Simulation summary

Compound, Space group, Case, Functional, Remark, Result, measured
tetragonal V4CrCo, "P4/mmm, #123", -, r²SCAN, -, density of states at the Fermi energy 0.75 per eV per atom, -
Rb2AcLaSe4, P2/m, on the lattice of K2AcLaSe4, GGA-PBEsol, -, static k value 11.5, -
orthorhombic CaYCuS3, "Cmcm, #63", -, r²SCAN, -, E_above_hull 0.0 meV atom⁻¹; E_coh per atom 5.06 eV atom⁻¹; mass per unit volume 3.87 g/cm^3, -
β-InSe, "P6_3/mmc, #194", -, r2SCAN+D3(BJ), -, calculated band gap Eg 0.86 eV, "band gap = 1.27 eV (300 K, optical absorption)"
hexagonal KC, "P-62m, #189", -, GGA-PBEsol, -, lowest Γ-point phonon frequency excluding acoustic modes (imaginary reported as negative) 48.53 cm^-1; mean high-frequency relative permittivity 2.714; mean long-wavelength refractive index 1.647; Δn (ne − no) 0.106, -
AgInZrTe3, P21/m, -, r2SCAN+rVV10 shifted to the HSE06 gap, -, "n (λ = 589 nm, E at 4° to c) 3.92; refractive index nb at 589 nm 3.98; refractive index (589 nm, nearly ⊥ bc plane) 4.08", -
orthorhombic La2Fe2Al, "Cmmm, #65", -, r²SCAN, -, density of states at the Fermi energy 0.66 per eV per atom, -
orthorhombic AgAlSeS, "I2_12_12_1, #24", -, r²SCAN, without LO-TO splitting, maximum zone-center phonon frequency (no LO-TO splitting) 430 cm^-1, -
C17H12I2N2O2, C2, -, r2SCAN+rVV10, -, E_above_hull 302 meV atom⁻¹; E_coh per atom 5.12 eV atom⁻¹; mass per unit volume 2.27 g/cm^3; ΔHf (incl. SOC) -0.051 eV atom⁻¹, -
SrLaO, C2/m, "(20-1) surface, ending in O over La", r2SCAN+rVV10, -, outward relaxation of surface O atoms relative to the slab center -0.04 Å, -
monoclinic Gd3Pt2Si4, "C2/m, #12", -, r²SCAN, -, density of states at the Fermi energy 0.42 per eV per atom, -
tetragonal PdPt4Ni3, "I4/mmm, #139", -, GGA-PBEsol, -, electronic density of states near the Fermi level (within about 0.2 eV) 1.496 states/eV per atom; spin polarization around the Fermi energy -34.74 %; maximum site-projected spin moment 0.726 μB, -
orthorhombic SrYAgTe2Se, "Cmcm, #63", -, r2SCAN+rVV10, -, E_above_hull 27 meV atom⁻¹; E_coh per atom 4.40 eV atom⁻¹; mass per unit volume 6.00 g/cm^3; ΔHf (incl. SOC) -1.528 eV atom⁻¹, -
černýite (Cu2CdSnS4), -, "Ni_{Sn} center, at the allowed chemical potentials that minimize its formation energy", r2SCAN with HSE06 band edges, -, defect formation energy at mid-gap 1.11 eV, -
tetragonal K2Mg2SbAs, "P4mm, #99", -, r2SCAN+SOC, -, SOC-corrected r2SCAN band gap 1.49 eV, -
orthorhombic BaNi, "Cmcm, #63", -, r²SCAN, -, magnetic moment per atom 0.00 μ_B/atom, -
cubic Y12Rh6Bi, "Im-3, #204", -, r²SCAN, -, shortest Rh–Rh bond length 2.53 Å; minimum Y–Rh interatomic distance 2.63 Å; minimum Y–Bi interatomic distance 3.59 Å, -
FePSe, P21/c, -, r²SCAN, -, bulk modulus 148 GPa, -
CsOH, Cmc21, -, HSEsol, -, formation energy from the elements -1.37 eV atom⁻¹, CsOH (Cmcm): formation enthalpy = -100.2 kcal/mol (298 K)
trigonal Te(10-10)/orthorhombic BaTiO3(100) junction, -, -, r2SCAN+rVV10 with HSE06 band edges, -, hole barrier from Te into BaTiO3 1.34 eV; electron barrier from BaTiO3 into Te -1.77 eV, -
monoclinic Na3La2PaS6, "C2/m, #12", -, r²SCAN, -, magnetic moment per atom 0.00 μ_B/atom, -
hexagonal LiSmGe, "P-62m, #189", -, r²SCAN, -, vibrational free energy F_vib at T = 50 K 35 meV atom⁻¹; vibrational free energy F_vib at T = 100 K 31 meV atom⁻¹; vibrational free energy F_vib at T = 200 K 13 meV atom⁻¹; vibrational free energy F_vib at T = 298 K -16 meV atom⁻¹; vibrational free energy F_vib at T = 600 K -146 meV atom⁻¹; vibrational free energy F_vib at T = 1000 K -377 meV atom⁻¹, -
chalcopyrite CdGeAs2, I-42d, -0.75% biaxial strain in the (110) plane, GGA-PBEsol, -, perpendicular strain ε⊥ along the (110) normal 0.576 %, -
monoclinic Ba2HoPaSb4, "P2/m, #10", -, HSE, 4f levels left out, calculated band gap Eg 0.35 eV, -
"melt-quenched amorphous CH (atomic ratio C:H = 57:43, 2.481 g/cm3)", -, -, r2SCAN+rVV10, a learned potential made the glass; the glass is under strong stress, calculated pressure 30.6 GPa, -
huntite-type TbAl3(BO3)4, -, -, r²SCAN, -, maximum Pockels coefficient r_max 1.43 pm/V; max. electro-optic FOM (n³r) 8.06 pm/V; maximum electro-optic figure of merit n³r/ε (ε along the field) 0.83 pm/V, -
BeSnP2, I-42d, -, r²SCAN, signs depend on the cell's orientation, d14 (SHG) 29.8 pm/V, -
trigonal ZnGeSe2, "P3m1, #156", free holes, HSE06+SOC, -, S at carrier concentration 1e+18 cm⁻³ and T = 300 K 521 μV/K; S at carrier concentration 1e+19 cm⁻³ and T = 300 K 323 μV/K; S at carrier concentration 1e+20 cm⁻³ and T = 300 K 140 μV/K; S at carrier concentration 1e+21 cm⁻³ and T = 300 K 44 μV/K, -
tetragonal MgHfPd2Bi2, "I-42d, #122", free holes, HSE06+SOC, -, (PF/τ)_max (300 K) 4.1 ×10¹⁰ W/(m K² s); (PF/τ)_max (600 K) 12 ×10¹⁰ W/(m K² s); (PF/τ)_max (900 K) 27 ×10¹⁰ W/(m K² s), -
orthorhombic Si2N2O, "Cmc2_1, #36", Vac_{Si}-Vac_{O}, HSE, the host may rearrange around v_Si(-2); v_Si can rearrange into a lower defect, association energy for EF at midgap (> 0 is attractive) 2.97 eV, -
rhombohedral PdPt2Sb2, "R-3m, #166", -, r²SCAN, -, minimum Pt–Sb interatomic distance 2.62 Å; minimum Pd–Pt interatomic distance 2.79 Å, -
triclinic CuZn11Mo12O48, "P1, #1", -, r²SCAN, -, E_above_hull 2 meV atom⁻¹; E_coh per atom 5.06 eV atom⁻¹; mass per unit volume 4.34 g/cm^3, -